Calculated properties

Within GGA-PBEsol, L10 PtZn (5 GPa) is found to have a lowest q = 0 optical phonon frequency ν_opt (minus sign if imaginary) of 171.2 1/cm, a mean linear thermal expansivity at 300 K of 9.456 ppm/K, an average Grüneisen parameter at 300 K of 2.235, an isobaric heat capacity at 300 K of 48.80 J/(mol K) and an entropy S at T = 298.15 K of 72.26 J/(mol K).

Within PET-OMAD-S (machine-learned potential), trigonal Hf2ZrC3 in P-3m1, trigonal is found to have a lowest q = 0 optical phonon frequency ν_opt (minus sign if imaginary) of 111.5 1/cm, a mean linear thermal expansivity at 300 K of 5.467 ppm/K, an α⊥c(300 K) of 6.159 ppm/K, an αc at 300 K of 4.083 ppm/K, an average Grüneisen parameter at 300 K of 1.441 and an isobaric heat capacity at 300 K of 115.38 J/(mol K).

Be2C in Fm-3m was studied in GGA-PBE, where its lowest q = 0 optical phonon frequency ν_opt (minus sign if imaginary) equals 634.1 1/cm, its mean linear thermal expansivity at 300 K equals 6.805 ppm/K, its average Grüneisen parameter at 300 K equals 1.301, its isobaric heat capacity at 300 K equals 39.03 J/(mol K) and its entropy S at T = 298.15 K equals 19.509 J/(mol K). In the lab, it shows a linear thermal expansion coefficient of 10.8 10⁻⁶/K (antifluorite, 311 to 1255 K), a heat capacity of 43.3 J/(mol K) (298 K) and a standard entropy of 16 J/(mol K) (cubic).

In2PSb in P-4m2 was studied in PET-OMAD-S (machine-learned potential), where its lowest q = 0 optical phonon frequency ν_opt (minus sign if imaginary) equals 49.19 1/cm, its mean linear thermal expansivity at 300 K equals 6.644 ppm/K, its average Grüneisen parameter at 300 K equals 0.776, its isobaric heat capacity at 300 K equals 94.56 J/(mol K) and its entropy S at T = 298.15 K equals 155.44 J/(mol K).

Within GGA-PBEsol, NbRu2Al in Fm-3m (at 9 GPa) is found to have a lowest q = 0 optical phonon frequency ν_opt (minus sign if imaginary) of 220.6 1/cm, a mean linear thermal expansivity at 300 K of 5.099 ppm/K, an average Grüneisen parameter at 300 K of 1.657, an isobaric heat capacity at 300 K of 90.04 J/(mol K) and an entropy S at T = 298.15 K of 98.04 J/(mol K).

tetragonal SrPd2As2 in I4/mmm, tetragonal was studied in GGA-PBEsol, where its lowest q = 0 optical phonon frequency ν_opt (minus sign if imaginary) equals 32.07 1/cm, its mean linear thermal expansivity at 300 K equals 17.46 ppm/K, its average Grüneisen parameter at 300 K equals 2.312, its isobaric heat capacity at 300 K equals 126.30 J/(mol K) and its entropy S at T = 298.15 K equals 208.85 J/(mol K). As measured, it has a heat capacity of 124 J/(mol K) (300 K, relaxation calorimetry).

tetragonal Ga2PBi in I-42d, tetragonal was studied in PET-OMAD-S (machine-learned potential), where its lowest q = 0 optical phonon frequency ν_opt (minus sign if imaginary) equals 46.32 1/cm, its mean linear thermal expansivity at 300 K equals 6.811 ppm/K, its average Grüneisen parameter at 300 K equals 0.725, its isobaric heat capacity at 300 K equals 93.24 J/(mol K) and its entropy S at T = 298.15 K equals 146.96 J/(mol K).

YAg2Al in Fm-3m was studied in PET-OMAD-S (machine-learned potential), where its lowest q = 0 optical phonon frequency ν_opt (minus sign if imaginary) equals 90.06 1/cm, its mean linear thermal expansivity at 300 K equals 19.20 ppm/K, its average Grüneisen parameter at 300 K equals 2.390, its isobaric heat capacity at 300 K equals 100.04 J/(mol K) and its entropy S at T = 298.15 K equals 168.08 J/(mol K).